Formula & Space group & System & experiment & Method & Calculated energy band gap [eV] \\
\hline
WNi2 & Immm & - & - & GAM & 0.0 \\
barium plutonium sulfide (BaPuS₃) & #62 & - & - & HSE06 & 1.6 \\
copper palladium fluoride (CuPd₂F₆) & #15 & - & - & r²SCAN+U+rVV10 & 1.0 \\
Al4P2AsSb & Amm2 & +0.75% biaxial strain in the (001) plane & - & r²SCAN & 0.8 \\
Th(SeO₃)₂ (thorium selenite) & #14 & - & - & HSE06 & 5.6 \\
PbCrO4 & P21/c & - & band gap 2.3 eV & HSE06 & 3.1 \\
VPtS2Se2 & P3m1 & - & - & HSE06+D3(BJ) & 0.0 \\
strontium tin arsenide (SrSnAs) & #129 & - & - & r²SCAN & 0.0 \\
BaGeSi₃O₉ & #188 & - & - & HSE06 & 6.0 \\
Au4MnTe4 & I-42m & - & - & HSE03 & 0.0 \\
montroydite (mercury oxide) & #62 & - & band gap 2.19 eV (powder, photoconductivity) & sX-LDA & 1.9 \\
Ag₄CdSi₂S₇ & #9 & - & - & an optimally tuned hybrid with spin-orbit coupling & 2.9 \\
iron vanadium selenide (FeVSe₄) & #8 & - & - & r²SCAN+rVV10 & 0.0 \\
lanthanum platinum bromide (La₄PtBr₅) & #2 & - & - & HSE06 & 0.4 \\
rhodium cadmium antimonide (Rh₃Cd₂Sb) & #164 & with the lattice vectors of Rh₃Zn₂Sb & - & r²SCAN+D3(BJ)-ATM+SOC & 0.0 \\
1T-vanadium disulfide & - & +2.25% shear deformation between [112̄0] and [0001] & - & r²SCAN+D3(BJ) & 0.0 \\